First-principles data

Be2ZnHgS4 (P-42m); DFT-PBEsol; static dielectric constant 10.3
CoRh4CuGa2 (No. 123); DFT-r2SCAN; nearest neighbours (Co–Rh) 2.57 Å; nearest neighbours (Rh–Ga) 2.57 Å; nearest neighbours (Rh–Cu) 2.58 Å
Cu2InGaS4 (No. 82), Ga-site vacancy (VGa); r²SCAN with HSE06 band edges (remark: further charges may be stable); transition level above valence band (-2/-3) 1.63 eV; transition level below conduction band (-2/-3) 0.04 eV
SnGeTe3(10-13) (No. 162); r²SCAN+rVV10; surface energy 0.29 J/m2
UP2S7 (Fddd), (111) surface, ending in half a plane of S over half a plane of S and S, from the bulk band edges; r²SCAN+rVV10; surface ionization energy 6.12 eV
CeErS3(100) (No. 11), S termination above Er (out of ErS), S (out of ErS) and CeS; DFT-r2SCAN; tensile surface stress averaged over directions 0.4 N/m
ZnO2 (No. 205); DFT-r2SCAN; electronic permittivity 3.79; ionic permittivity 6.10; refractive index 1.95; birefringence 0.000; reflectance below the gap 0.103; electronic polarisability 3.33 Å³ per formula unit
As2Sb2Te3 (No. 166); DFT-HSE06; calculated band gap 0.00 eV
V2Cu3Ni3 (Pmmm); DFT-PBEsol; magnetic moment 0.62 μB/atom
HgCd(SCN)4 (No. 82); r²SCAN + spin-orbit coupling; valence spin splitting 7 meV; conduction spin splitting 0.00 meV
MnS2 (C2/m); DFT-HSE06; calculated band gap 0.70 eV [expt.: MnS2 (Pa-3): band gap 2.0 eV (approximate value quoted from Zhou et al.)]
In4NPAs2 (I-4); DFT (LDA); calculated band gap 0.00 eV
Sr2Mg4Zn3Ga (P-4m2); DFT-r2SCAN; permittivity at 633 nm (ε1) -15; permittivity at 633 nm (ε2) 10
PbBeZn2S4 (P3m1); DFT-HSE06; calculated smallest direct gap 1.900 eV; hole mass (harmonic mean over directions) 0.546 m_e
Zr2TaSi2 (No. 127); DFT-PBEsol; lowest optical phonon at the zone centre (negative if imaginary) 98.76 cm⁻¹; resistivity from phonons at 300 K (in the basal plane) 13.78 μΩ cm; resistivity from phonons at 300 K (along c) 14.13 μΩ cm; electron-phonon coupling constant λ 0.167; electrons' mean free path at 300 K 13.86 nm
K2Na4Be2O5 (No. 136), N atom occupying an O lattice site (NO), site 8j at 0.23 0.23 0.36, in the growth that favours it most; r²SCAN with HSE06 band edges; formation energy with Fermi level at valence band top (charge +1) 1.54 eV; formation energy with Fermi level at valence band top (charge 0) 1.77 eV; formation energy with Fermi level at valence band top (charge -1) 4.96 eV